Calculated properties

We ran DFT-r2SCAN on orthorhombic Au1 Cs1 K1 [Pnma] and found that its density is 4.72 g/cm³, its cohesive energy is 1.87 eV/atom and its states at Fermi level is 0.782 per eV per atom.
We ran DFT-HSE06 on Ra3SnSeS3 [R3m] and found that its calculated least direct gap is 2.21 eV.
When LaRu2As2 [I4/mmm] is calculated with DFT-r2SCAN, the calculated band gap is 0.00 eV. In the lab, it shows a band gap of 0 eV (a metal, no gap).
When zinc-blende CdS [F-43m] (at 6 GPa) is calculated with DFT-PBEsol, the bulk modulus is 88 GPa. Experimentally, CdS (hexagonal, P63mc) at ambient pressure has a bulk modulus of 59 GPa (polycrystal, 293 K).
We ran r2SCAN on WS2 with 10^17.1 tantalum dopant atoms per cubic centimetre, synthesized at 600 °C with the anion share set to 0.3 (remark: in holes, at the solubility limit) and found that its log10 of the doping limit per cm³ is 20.43.
When monoclinic Al1 As2 In5 Sb4 [Cm] is calculated with DFT-PBEsol (remark: doubtful), the shear modulus (Hill average) is 20.11 GPa, the Young's modulus (Hill average) is 52.92 GPa, the Poisson's ratio (Hill average) is 0.316, the Vickers hardness (empirical estimate) is 3.037 GPa, the longitudinal speed of sound in a polycrystal is 3.698 km/s and the transverse speed of sound in a polycrystal is 1.919 km/s.
We ran DFT-PBE on CdI2-type TiTe2 and found that its calculated band gap is 0.00 eV. In the lab, TiTe2 (P-3m1) shows a band gap of 0 eV (metallic, no gap).
We ran DFT-PBEsol on hexagonal WC [P-6m2] (remark: without LO-TO splitting) and found that its top optical phonon is 620 cm⁻¹.
We ran DFT (LDA) on a (10-10) slab of B4 ZnO (11.4 Å slab) and found that its surface electron affinity is 5.20 eV. As measured, it has a surface electron affinity of 4.6 eV ((10-10) face).
When a sheet of alpha-PtO2 [P-3m1] (4 layers) is calculated with SevenNet-l3i5+D3(BJ) (machine-learned potential), the cleavage energy is 0.71 J/m².
When tetragonal Ce2 Co1 In8 [P4/mmm] is calculated with DFT-r2SCAN, the volume is 24.1 Å³ per atom. As measured, it has a volume of 23.98 Å³/atom (diffraction).
When rhombohedral Li4 Ni9 Si3 [R32] is calculated with DFT-r2SCAN, the density is 6.22 g/cm³, the energy above competing phases is 107 meV/atom, the cohesive energy is 4.14 eV/atom and the states at Fermi level is 0.40 per eV per atom.
We ran DFT-r2SCAN on cubic Hf1 Ir1 [P213] and found that its volume is 18.2 Å³ per atom.
We ran perturbation theory (r2SCAN) on trigonal Ag1 Cd2 Lu1 Se4 [P3m1] (temperature: 300, bands: hse06, carriers: electrons, doping: 19) and found that its electronic permittivity, as AMSET was given it is 6.7.
When hexagonal C1 Pb1 [P63/mmc] is calculated with PET-MAD-S 1.6 (machine-learned potential), the volume is 16.9 Å³ per atom.
When vacancy-ordered double perovskite Cs2TiCl6 (ε_biax = -0.8% in the (001) plane) is calculated with PET-OMAD-S (machine-learned potential), the volume is 29.1 Å³ per atom. Measurements on unstrained Cs2TiCl6 (Fm-3m) find a volume of 29.64 Å³/atom (diffraction).
When orthorhombic Ca1 Ge2 Lu1 Mn1 [Cmcm] is calculated with DFT-r2SCAN, the largest atomic moment is 3.80 μB, the magnetisation is 0.00 T, the size of the spin polarisation at Fermi level is 0.0 % and the lead of parallel spins over the best other order is -330 meV per magnetic atom.
We ran r2SCAN+rVV10 on NaTaN2 [R-3m] and found that its calculated band gap is 1.60 eV.
We ran r2SCAN+rVV10 on cubic Au3 Bi4 Ce3 [I-43d] and found that its density is 11.35 g/cm³, its energy above competing phases is -76 meV/atom and its cohesive energy is 4.30 eV/atom.
When a sheet of 1T-SnSe2 [P-3m1] (3 layers) is calculated with DFT (LDA), the cleavage energy is 0.21 J/m².
We ran DFT-PBEsol on Cu2O [Pn-3m] (at 4 GPa) and found that its lowest optical phonon at the zone centre (negative if imaginary) is 60.67 cm⁻¹.
We ran r2SCAN+rVV10 on RbSm(CO3)2 [C2/c] and found that its volume is 13.8 Å³ per atom.
We ran DFT-r2SCAN on tetragonal Dy1 In5 Rh1 [P4/mmm] and found that its energy of formation is -0.54 eV per atom.
We ran DFT-HSE06 on tetragonal Mg4 P1 S4 Sc1 [P42/m] and found that its volume is 17.9 Å³ per atom.
When rhombohedral BaTiO3 [R3m] (+3% uniaxial strain along [0001]) is calculated with GW (G0W0 from PBE), the calculated smallest direct gap is 4.406 eV. In experiments on unstrained BaTiO3 (P4mm), the smallest direct gap is 3.05 eV (298 K, optical absorption).
When triclinic Cl4 K1 Mo1 [P-1] is calculated with r2SCAN+rVV10, the density is 2.99 g/cm³ and the cohesive energy is 3.64 eV/atom.
When rhombohedral Ba4 Cu3 O12 Re1 [R-3m] is calculated with DFT-r2SCAN, the density is 6.91 g/cm³, the energy above competing phases is 85 meV/atom and the cohesive energy is 4.99 eV/atom.
We ran DFT (LDA) on rock-salt MgSe and found that its volume is 19.6 Å³ per atom.
We ran DFT-PBEsol on NaTl-type LiCd [Fd-3m] and found that its density of states within about 0.2 eV of the Fermi level is 0.325 states/eV per atom, its mean Fermi velocity is 10.37 10⁵ m/s, its Drude plasma energy (mean over directions) is 7.357 eV and its resistivity times mean free path, ρλ (mean over directions) is 9.959 10⁻¹⁶ Ω m².
When monoclinic Li1 S2 Sb1 [C2/c] is calculated with DD-r2SCANH with spin-orbit coupling, the calculated band gap is 1.00 eV.
When tetragonal Fe1 Ga3 [P42/mnm] is calculated with DFT-r2SCAN, the net moment is 0.00 μB per atom.
We ran the Bethe-Salpeter equation (on r2SCAN's bands) on monoclinic Au1 Li15 Lu16 O32 [Cm] and found that its binding energy of the lowest singlet exciton by the Bethe-Salpeter equation is 0.669 eV, its total oscillator strength of the first bright exciton is 0.20 per nm³, its best-polarised oscillator strength of the first bright exciton is 0.6 per nm³ and its height of the lowest singlet exciton above the lowest triplet is 884.7 meV.